DFT results

Formula, Space group, Method, Remark, Formation energy [eV per atom], observed
hexagonal NbVN2, "P-6m2, #187", r2SCAN+rVV10, doubtful: it includes the strain energy of another functional's geometry, -1.30, -
trigonal CsCuCl3, "P-3, #147", r2SCAN+rVV10, -, -1.38, -
trigonal Ca3Mg2Cu2As4, "P-3m1, #164", r2SCAN+rVV10, -, -1.02, -
thortveitite-type Mn2P2O7, "C2/m, #12", r2SCAN+U+rVV10, -, -2.44, -
Tl4TeO5, P-1, r2SCAN+rVV10, -, -0.96, -
orthorhombic PbBr2, -, rev-vdW-DF2, -, -0.93, "formation enthalpy -278.7 kJ/mol, or -0.9628 eV/atom (standard enthalpy quoted from a thermochemical table)"
orthorhombic PtSeS, "Pnma, #62", r2SCAN+rVV10, -, -0.43, -
Li2AlSb, F-43m, PBEsol, -, -0.14, -